Calculated properties

With r2SCAN, we obtain for RaPtTeO6 in P312 an effective mass of electrons of 1.80 m₀.

Calculations on C8H24N4P4 in No. 88 with HSE06 yield a theoretical minimum direct band gap of 5.50 eV and a theoretical band gap with SOC of 5.50 eV.

With r2SCAN, we obtain for NiIrCuGe in No. 216 a minimum Ir–Cu interatomic distance of 2.53 Å, a minimum Ni–Cu interatomic distance of 2.53 Å and a minimum Ni–Ge interatomic distance of 2.53 Å.

Calculations on a Zr-on-Ta substitution in Ba3TaAs3O in No. 62 with the study of a defect (r2SCAN+rVV10, against HSE06's band edges) yield a ΔHf of the defect at EF = E_VBM + Eg/2 in its most favorable growth limit of 0.27 eV and a defect formation energy at mid-gap on the lowest-energy site under the most favorable growth conditions of 0.27 eV.

Calculations on Y6C2O2N in No. 12 with r2SCAN yield a number of electrons per f.u. not assigned to any atom of 0.60.

With revPBE+D3, we obtain for LiSrAl3N4 in No. 2 a formation enthalpy of -1.23 eV/atom.

Calculations on Dy3CuGeS7 in P63 with r2SCAN yield an average frequency weighted by the Dy partial VDOS of 99 cm-1, an average frequency weighted by the Cu partial VDOS of 146 cm-1, an average frequency weighted by the Ge partial VDOS of 217 cm-1 and an average frequency weighted by the S partial VDOS of 254 cm-1.

Calculations on Ga2Al3P5(11-20) surface in No. 160 (3.9 Å film) with PBEsol yield a surface energy σ of 0.76 J m-2.

With PBEsol+DMFT, we obtain for FeIr2Zn in P4/mmm (remark: not the ground state) a largest long-lived d-shell local moment in the paramagnetic state of 1.243 μB, a largest instantaneous d-shell magnetic moment of 2.123 μB and a mass enhancement m*/m of 2.290.

With r2SCAN, we obtain for CaPaNi2P2 in No. 164 a 6d orbital population per Pa atom (occupied states) of 3.4, a 5f orbital population per Pa atom (occupied states) of 1.6, a protactinium 5f band centre (filled states only, Fermi level at zero) of -1.74 eV, a 3d orbital population per Ni atom (occupied states) of 8.8, a nickel 3d band centre (filled states only, Fermi level at zero) of -2.33 eV and a 3p orbital population per P atom (occupied states) of 4.0.

Calculations on V2Sn in No. 139 (-2% biaxial strain in the (100) plane) with HSE06 yield a wavenumber of the lowest-lying optical phonon at the Brillouin zone centre (negative if imaginary) of 186.7 cm-1.

Calculations on C20H20AgF6N4Sb in No. 82 with r2SCAN+rVV10 yield an electric field gradient Vzz at Ag of 3.32 ×10²¹ V/m², an EFG asymmetry (Ag) of 0.00, an electric field gradient Vzz at Sb of -0.56 ×10²¹ V/m², an EFG asymmetry (Sb) of 0.00, a size of the Sb NMR quadrupolar coupling CQ of 7.40 MHz and a highest-frequency Sb NQR line of 2.22 MHz.

Calculations on a complex of a Mg-on-Ga substitution and a C-on-As substitution in GaAs with HSE06 yield a spin magnetic moment in the -2 charge state of 0 μB.

With HSE06, we obtain for Y3InO6 in No. 148 a theoretical minimum direct band gap of 5.42 eV. Experimentally, Y1.5In0.5O3 (alloy, Ia-3) has a band gap of 4.7 eV (film, UV-vis transmission).

With r2SCAN, from the Fermi surface, we obtain for BaInNb2O6 in No. 225 a mean intraband plasma frequency of 3.79 eV.

Calculations on Mn4Fe8GeSi3 in R-3m with r2SCAN yield a minimum Mn–Fe interatomic distance of 2.37 Å, a minimum Fe–Si interatomic distance of 2.40 Å and a minimum Fe–Ge interatomic distance of 2.42 Å.

Calculations on TaNbO4(100) surface in No. 109 with r2SCAN yield a surface energy σ of 1.14 J m-2.

With HSE06, we obtain for Mg on Cu's site in AgCuGa2Te2Se2 in C2 a trap level Et − Ev (+1/0) of 1.19 eV and a trap depth Ec − Et (+1/0) of 0.00 eV.

Calculations on K2Cu3Ge5O14 in No. 2 with r2SCAN yield an elastic stiffness constant C24 of -2.6 GPa, an elastic stiffness constant C25 of -7.8 GPa, an elastic stiffness constant C26 of -3.9 GPa, an elastic stiffness constant C34 of 7.5 GPa, an elastic stiffness constant C35 of -20.3 GPa and an elastic stiffness constant C36 of -0.5 GPa.

With LDA, we obtain for Mg3O2Se in No. 9 (remark: doubtful: it includes the strain energy of another functional's geometry) a formation enthalpy of -2.23 eV/atom.

With r2SCAN+rVV10, we obtain for P4/nmm BiOCl(001) on Pnma PbCl2(100) an interface separation energy of 0.379 J m-2, a minimum interfacial distance of 2.93 Å and an interface dipole barrier of 0.0611 eV.

Calculations on Sr2Sb3 in No. 14 with r2SCAN+rVV10 yield an energy above the convex hull of 0.0 meV per atom, an atomisation energy per atom of 3.42 eV/atom, a crystal density of 5.42 g/cm^3 and a formation energy E_f calculated with spin–orbit coupling (SOC) of -0.971 eV/atom.

With r2SCAN, we obtain for Sc2Cu2P3 in No. 12 an elastic stiffness constant C44 of 72.0 GPa, an elastic stiffness constant C55 of 73.9 GPa, an elastic stiffness constant C66 of 45.1 GPa, an elastic stiffness constant C15 of -8.8 GPa, an elastic stiffness constant C25 of 3.7 GPa and an elastic stiffness constant C35 of -24.0 GPa.

Calculations on K2CdF4 in No. 55 with r2SCAN yield a 3p orbital population per K atom (occupied states) of 6.0, a centre of gravity of the occupied K 3p states with respect to the top of the valence band of -10.01 eV, a 4d orbital population per Cd atom (occupied states) of 10, a centre of gravity of the occupied Cd 4d states with respect to the top of the valence band of -4.86 eV, a 2p orbital population per F atom (occupied states) of 5.8 and a centre of gravity of the occupied F 2p states with respect to the top of the valence band of -1.31 eV.